[r2SCAN] Al4GeAs2Se (space group I-4, no. 82): bulk elastic modulus = 69 GPa
[r2SCAN with HSE06 band edges] YF3 (space group P63/m, no. 176), substitutional La on the Y site (La_Y), Δμ at the growth limit of lowest defect ΔHf: formation energy at the VBM for charge state 0 = 0.45 eV, formation energy at the VBM for charge state -1 = 10.28 eV
[vdW-DF-cx] Ba2GdInSe5 (space group Cmc21, no. 36): ΔHf = -1.69 eV per atom
[r2SCAN] NbSbO4 (space group Cm, no. 8): abs(CQ) for Sb = 357 MHz, Sb NQR frequency ν_NQR (highest line) = 105 MHz
[r2SCAN+U] CuMo2O7 (space group P2/c): shear modulus μ = 18 GPa, E = 46 GPa
[HSE06] alpha-MnS, r2SCAN-optimized structure: calculated electronic band gap = 2.87 eV
[r2SCAN+D3(BJ)] Bi2OS2 (space group P4/nmm), Sb substituting for Bi (4-fold site), 5% Sb (remark: doubtful): calculated widest band gap in the vicinity of the Fermi level = 1.116 eV, calculated highest occupied to lowest unoccupied eigenvalue gap = 1.116 eV [measured: Bi2OS2 (P4/nmm): optical gap = 0.99 eV (from a Tauc plot that assumes a direct transition, at an unstated temperature, by diffuse reflectance, on a powder)]
[r2SCAN] VAs (space group Cmcm): ΔHf = -0.66 eV per atom
[r2SCAN] Ir2SnSi (space group Pmmn, no. 59): D_calc = 13.15 g cm⁻³, energy relative to competing phases = 2 meV/atom, cohesive energy (E_coh) = 6.08 eV per atom, DOS at the Fermi level = 0.25 per eV per atom
[r2SCAN] cubic Y2O3 (space group Ia-3), Hf on Y's site next to Zr on Y's site: (+2/+1) CTL above the VBM = 4.01 eV, (+1/0) CTL above the VBM = 4.25 eV
[r2SCAN] (311) Co8B surface (space group Fm-3m, no. 225): specific surface energy = 2.18 J/m^2
[r2SCAN] Mg3ZnSi2O8 (space group R-3m), on the lattice of Mg3ZnGe2O8: lowest zone-center optical phonon frequency (negative if imaginary) = 114.1 cm⁻¹, direction-averaged optical dielectric constant = 3.142, directionally averaged long-wavelength refractive index = 1.773, linear birefringence (e-ray index minus o-ray index) = -0.029
[PBEsol] Ca2ZnSnN (space group P4/mmm): lowest zone-center optical phonon frequency (negative if imaginary) = -55.17 cm⁻¹
[r2SCAN] MnSe (space group P4/nmm): Weiss temperature = -2130 K, magnon velocity (minimum) = 6.5 km s⁻¹ [measured: MnSe (α, Fm-3m): Curie-Weiss temperature = -361 K (magnetic susceptibility)]
[r2SCAN+U] Cu2GaCrO4 (space group P-3m1, no. 164), for T = 600 K: grain-interior phonon thermal conductivity parallel to a at 100 nm grain size = 8.7 W/mK, intragranular κ_lat along the b axis (grain size 100 nm) = 8.7 W/mK, intragranular κ_lat along the c axis (grain size 100 nm) = 11 W/mK
[GW (G0W0 from HSE06)] VMo2S4 (space group C2/m, no. 12): Z factor at the valence band edge = 0.73, quasiparticle renormalization factor Z at the CBM = 0.76
[HSE06] BaLa2ZnS5 (space group I4/mcm), La vacancy (remark: further charges may be stable): (+1/-1) CTL above the VBM = 0.86 eV, (+1/-1) CTL below the CBM = 1.47 eV, (-1/-3) CTL above the VBM = 0.91 eV, (-1/-3) CTL below the CBM = 1.42 eV
[r2SCAN+rVV10] SiC2N4 (100) grown on Ba2SnO4 (001): minimum distance across the interface d_min = 1.31 angstrom
[HSE06] MgZn2P2 (space group P-3m1, no. 164): calculated smallest direct gap = 2.18 eV
[HSE06] stannite-type Cu2HgSiTe4, antisite Cu on the Hg sublattice (Cu_Hg): (0/-1) CTL above the VBM = 0.02 eV, (0/-1) CTL below the CBM = 0.82 eV
[r2SCAN+rVV10] CaMnSi (space group P4/nmm, no. 129): average partial charge on calcium by Bader partitioning = 1.35 e, average partial charge on manganese by Bader partitioning = 0.38 e, average partial charge on silicon by Bader partitioning = -1.72 e
[PET-OMat-S (machine-learned potential)] chalcopyrite AgAlS2, +1.2% isotropic strain within the (110) plane: lowest zone-center optical phonon frequency (negative if imaginary) = 35.55 cm⁻¹
[r2SCAN] ScNbPd14 (space group P4/mmm): scandium electric field gradient (Vzz) = -0.41 ×10²¹ V/m², EFG asymmetry parameter η at the Sc site = 0.00, abs(CQ) for Sc = 2.17 MHz, Sc NQR frequency ν_NQR (highest line) = 0.465 MHz, niobium electric field gradient (Vzz) = -2.46 ×10²¹ V/m², EFG asymmetry parameter η at the Nb site = 0.00
[Eliashberg theory (on r2SCAN's linear response, with PBEsol's spin-orbit correction)] Nb5TlPb2Te2 (space group P4/mmm), spin-orbit: if heavy: isotropic Eliashberg Tc (r2SCAN, SOC-corrected where applicable) = 9.4 K, anisotropic Eliashberg Tc (r2SCAN, with any spin-orbit correction) = 11.2 K, λ = 1.44, logarithmic average phonon frequency ω_log in r2SCAN, including any spin-orbit correction = 6.6 meV, Sommerfeld coefficient γ (r2SCAN, SOC-corrected where applicable) = 51.73 mJ/(mol K²), clean-limit London penetration depth (r2SCAN, with any spin-orbit correction) = 87 nm
[vdW-DF] Ge3Sn6C (space group R3m, no. 160): density of electronic states g(E) within roughly 0.2 eV on either side of the Fermi level = 0.131 states/eV per atom
[r2SCAN] Ba2SrBiO5 (space group Cmc21): shear modulus μ = 30.4 GPa, E = 79.7 GPa, Poisson's coefficient ν = 0.31, D_calc = 6.58 g cm⁻³, hydrostatic bulk modulus = 66.2 GPa, universal elastic anisotropy index = 0.54
[r2SCAN] UPd2Si2 (space group I4/mmm): bare conduction-electron plasma energy Ep = 2.99 eV, smallest principal value of unscreened ħω_p = 2.68 eV, lowest plasmon energy ħω_pl = 15.91 eV, localized surface plasmon resonance quality factor −ε1/ε2 at 633 nm = 0.18, solar absorptance of an opaque sample = 44 %, VLT (10 nm film) = 33 %
[r2SCAN with spin–orbit coupling] C4H4O4 (space group Pc, no. 7): r2SCAN band gap with spin-orbit coupling = 3.17 eV
[r2SCAN with HSE06 band edges] kotoite (Mg3(BO3)2), missing Mg atom (v_Mg), Wyckoff site 2a, x = 0, y = 0, z = 0: 300 K emission peak width (FWHM) for capture of a CBM electron by the -1 charge state = 0.79 eV
[r2SCAN] ScNbSnC (space group P63mc, no. 186): absorption cross section per unit volume of a small sphere in water from 400 to 700 nm = 12 μm²/μm³, absorption cross section per unit volume of a small sphere in water from 700 to 1350 nm = 5.3 μm²/μm³
[r2SCAN] Er6Cu16Al7 (space group Fm-3m, no. 225): bare conduction-electron plasma energy Ep = 2.38 eV, lowest plasmon energy ħω_pl = 14.85 eV, localized surface plasmon resonance quality factor −ε1/ε2 at 633 nm = 0.61, solar absorptance of an opaque sample = 35 %, VLT (10 nm film) = 32 %, avg. Im ε_inter for λ from 800 to 2500 nm = 59
[r2SCAN] CaAu3Sn2 (space group C2/m): minimum anti-site pair energy = 0.35 eV